r²SCAN+U+rVV10 gives Fe(OH)2 (space group P-3m1) a maximum local magnetic moment of 3.52 μ_B, a μ0M of 0.00 T and an E(lowest non-FM order) − E(FM) of -1 meV per magnetic atom. Measurements on Fe(OH)2 (P-3m1) find an ordered moment of 3.5 μB (for Fe, 10 K, neutron powder diffraction).
r2SCAN gives tungsten manganese boride (W2MnB4) (space group #71) a maximum local magnetic moment of 3.32 μ_B, a μ0M of 0.00 T, an absolute value of the spin polarization at EF of 0.00 % and an E(lowest non-FM order) − E(FM) of -107 meV per magnetic atom.
r²SCAN+U predicts that Ti2RuO6 (space group P21/c) has a maximum local magnetic moment of 0.98 μ_B, a μ0M of 0.00 T and an E(lowest non-FM order) − E(FM) of -170.8 meV per magnetic atom.
r2SCAN predicts that gadolinium indium gallium selenide (GdIn6GaSe20) (space group #4) (remark: the magnetic order is undecided) has a maximum local magnetic moment of 6.98 μ_B, a μ0M of 0.10 T and an E(lowest non-FM order) − E(FM) of 0.0 meV per magnetic atom.
r2SCAN predicts that zirconium vanadium chromium arsenide (Zr2VCrAs2) (space group #26) has a maximum local magnetic moment of 2.77 μ_B, a μ0M of 0.11 T and an absolute value of the spin polarization at EF of 37 %.
HSE06 predicts that copper chromium oxide (CuCrO4) (space group #63) has a maximum local magnetic moment of 0.76 μ_B, a μ0M of 0.00 T and an E(lowest non-FM order) − E(FM) of -1 meV per magnetic atom.
r2SCAN gives Mg2CrGa3 (space group Amm2) a maximum local magnetic moment of 3.25 μ_B, a μ0M of 0.00 T, an absolute value of the spin polarization at EF of 0.00 % and an E(lowest non-FM order) − E(FM) of -297 meV per magnetic atom.
r2SCAN predicts that nickel manganese sulfide (Ni2MnS3) (space group #167) has a maximum local magnetic moment of 4.07 μ_B, a μ0M of 0.00 T and an E(lowest non-FM order) − E(FM) of -76 meV per magnetic atom.
r2SCAN gives SrCrN2 (space group P21/c) a maximum local magnetic moment of 1.14 μ_B, a μ0M of 0.00 T and an E(lowest non-FM order) − E(FM) of -102 meV per magnetic atom.
r²SCAN+rVV10 predicts that Cu2MnHfS4 (space group Cc) has a maximum local magnetic moment of 4.20 μ_B, a μ0M of 0.00 T and an E(lowest non-FM order) − E(FM) of -25 meV per magnetic atom.
r2SCAN predicts that scandium iridium boride (ScIr3B2) (space group #189) (remark: the magnetic order is undecided) has a maximum local magnetic moment of 0.19 μ_B, a μ0M of 0.04 T, an absolute value of the spin polarization at EF of 35 % and an E(lowest non-FM order) − E(FM) of -1 meV per magnetic atom.
r²SCAN+rVV10 predicts that intermetallic Co3Ni (space group #221) has a maximum local magnetic moment of 1.98 μ_B, a μ0M of 1.72 T, an absolute value of the spin polarization at EF of 67 % and an E(lowest non-FM order) − E(FM) of 174 meV per magnetic atom.